Calculated properties

In the lab, Fe3Sn (P63/mmc) shows an ordered moment of 2.27 μB (single crystal, for Fe, 2 K, SQUID saturation magnetisation per Fe) and a saturation magnetisation of 1.48 T (300 K). Calculations on Fe3Sn (space group Pmmn) with DFT-r2SCAN yield a largest atomic moment of 2.84 μB, a magnetisation of 1.66 T, a size of the spin polarisation at Fermi level of 32 % and a lead of parallel spins over the best other order of 20 meV per magnetic atom.
Calculations on Ta4CN (space group P21/c) with r2SCAN+rVV10 yield an energy of formation of -0.88 eV/atom.
Calculations on a Sb_N center in wurtzite-derived Mg2SbN3 (at (0.16, 0.17, 0.39) on the 8b Wyckoff position) with r2SCAN with HSE06 band edges (remark: further charges may be stable) yield a transition level below conduction band (+4/+3) of 2.25 eV, a transition level above valence band (+3/+2) of 0.80 eV, a transition level below conduction band (+3/+2) of 1.91 eV, a transition level above valence band (+2/+1) of 1.23 eV, a transition level below conduction band (+2/+1) of 1.47 eV and a transition level above valence band (+1/0) of 1.57 eV.
With DFT-r2SCAN, we obtain for Cu2AuZnAl (space group P21/m, No. 11) an electrons per atom (filled shells, Al 3p) of 2.5 and a band centre from the Fermi level (filled shells, Al 3p) of -3.85 eV.
Calculations on ZrCuSiP (space group P4/nmm, No. 129) with HSE06 + SOC yield a undoped carriers of each sign (300 K) of 6.1e+20 per cm³, a undoped carriers of each sign (600 K) of 6.5e+20 per cm³ and a undoped carriers of each sign (900 K) of 7.2e+20 per cm³.
Calculations on Y3Mg3Pt2Al (space group P-62m, No. 189) with DFT-r2SCAN yield a states at the Fermi level per eV per atom of its element (Y 4d) of 1.06, a states at the Fermi level per eV per atom of its element (Pt 5d) of 0.19 and a states at the Fermi level per eV per atom of its element (Al 3p) of 0.79.
With DFT-r2SCAN, we obtain for the Ni4CuGa3 (111) surface (space group Im-3m, No. 229) (treated as non-magnetic) a surface energy of 1.75 J/m2.
With r2SCAN+U, we obtain for Ca4Ti4O11 (space group P1) a volume of 11.9 Å³/atom.
When ZnCl2 (ZnCl2 type) is measured, the formation enthalpy is -415 kJ/mol. With DFT-r2SCAN, we obtain for ZnCl2 (space group P-3m1, No. 164) an energy of formation of -1.35 eV/atom.
With DFT-r2SCAN, we obtain for Hf3CN (space group R3m, No. 160) an energy of formation of -1.26 eV/atom.
With r2SCAN+rVV10, we obtain for C15H16N4O2 (space group Cc, No. 9) a mean Bader basin volume (C) of 9.6 Å³, a mean Bader basin volume (H) of 6.0 Å³, a mean Bader basin volume (O) of 16.7 Å³ and a mean Bader basin volume (N) of 14.5 Å³.
Calculations on the ordered Si0.5Sn0.5 (100) surface (space group Pmna, No. 53) (4.2 Å slab, dangling bonds saturated with H) with DFT-PBEsol yield a surface ionization energy of 4.95 eV.
Calculations on Sr5Sb3F (space group I4/mcm, No. 140) with HSE06 + SOC yield a undoped conductivity over relaxation time (a, 600 K) of 0.00045 ×10¹⁸ per Ω m s, a undoped conductivity over relaxation time (a, 900 K) of 0.020 ×10¹⁸ per Ω m s, a undoped conductivity over relaxation time (c, 600 K) of 0.00018 ×10¹⁸ per Ω m s and a undoped conductivity over relaxation time (c, 900 K) of 0.0079 ×10¹⁸ per Ω m s.
Experimentally, Zn3WN4 (Pmn21) has a band gap of 4.0 eV (powder, diffuse reflectance). With DFT-HSE06, we obtain for wurtzite-derived Zn3WN4 a computed least direct gap of 4.07 eV, a computed band gap with spin-orbit coupling of 3.85 eV and a computed least direct gap with spin-orbit coupling of 4.05 eV.
Calculations on SrUO2N (space group I4/mcm, No. 140) with DFT-HSE06 yield a computed band gap of 3.30 eV.
With DFT-r2SCAN, we obtain for BaSr2Ge3O9 (space group P-1, No. 2) a mean on site force constant (Ba) of 86 N/m, a mean on site force constant (Sr) of 118 N/m, a mean on site force constant (Ge) of 587 N/m and a mean on site force constant (O) of 236 N/m.
Calculations on SrCu2Si (space group R-3m, No. 166) with DFT-r2SCAN yield a plasma frequency of 5.10 eV, a rms Fermi velocity of 8.18 ×10⁵ m/s, a resistivity times mean free path of 16.2 ×10⁻¹⁶ Ω m², a lowest plasma frequency of 3.33 eV, a highest plasma frequency of 5.78 eV and a resistivity times mean free path along best axis of 13.2 ×10⁻¹⁶ Ω m².
Experiment gives HfTe5 (Cmcm) a density of 6.858 g/cm³ (X-ray lattice constants) and a = 3.971, b = 14.499, c = 13.729 Å (295 K, powder diffraction, on the paper's own axes). With r2SCAN+rVV10, we obtain for HfTe5 (space group Cmcm, No. 63) a density of 6.719 g/cm³, a mean distance to the nearest neighbour of 2.879 Å, a lattice constant a of 3.980 Å, a lattice constant b of 14.73 Å, a lattice constant c of 13.77 Å and a mean distance from the Hf site to its 8 nearest neighbours of 2.957 Å.
With DFT (LDA), we obtain for Ga2AlBP4 (space group Amm2) (-1.5% uniaxial strain along [010]) a volume of 17.6 Å³/atom.
Calculations on MgAg2TiS4 (space group I-4) with DFT-PBEsol (remark: doubtful) yield a mean electron mass of 1.08 m_e.
With r2SCAN shifted to the HSE06 gap, we obtain for PbPu(HF2)2F4 (space group C2/m, No. 12) an onset of direct absorption at 1 per μm of 3.93 eV, a computed onset above band gap of 0.66 eV, an onset of direct absorption at 10 per μm of 6.00 eV, a direct absorption at 589 nm of 0.00 per μm and an efficiency of an ideal solar cell 0.5 μm thick by direct absorption of 0.5 %.
With DFT-r2SCAN, we obtain for Na6Mg(SO4)4 (space group P21/c) an isochoric specific heat at 298 K of 0.847 J/(g K).
With Boltzmann equation in r2SCAN+rVV10, with Au's mass set to 107.9, we obtain for CsMn3AuTe4 (space group Ima2, No. 46) (temperature: 300, mass of: Au, mass: 107.9) a mean width of the phonons, as a share of their frequency, at 300 K by the Boltzmann equation in r2SCAN, with one element's mass changed of 15.46 %.
With HSE06 + SOC, we obtain for holes in AsSeS (space group C2/m) a Seebeck coefficient at 600 K (doping 1e+18 per cm³) of 679 μV/K, a Seebeck coefficient at 600 K (doping 1e+19 per cm³) of 509 μV/K, a Seebeck coefficient at 600 K (doping 1e+20 per cm³) of 314 μV/K and a Seebeck coefficient at 600 K (doping 1e+21 per cm³) of 137 μV/K.